MS2 gives hexagonal iron monogermanide [P6/mmm] a m_spin(Fe) of 1.31 μ_B. Experiment gives it an ordered moment of 1.6 μB (single crystal, for Fe, 4.2 K, single-crystal neutron diffraction).
r²SCAN with its own U and V predicts that inverse spinel magnesium ferrite [Imma] (structure optimized with r2SCAN+U) has a m_spin(Fe) of 4.00 μ_B. When MgFe2O4 (spinel, Fd-3m) is measured, the ordered moment is 2.48 μB (for Fe, Fe3+ on octahedral B site, 14 mol% Mg on A sites, neutron diffraction).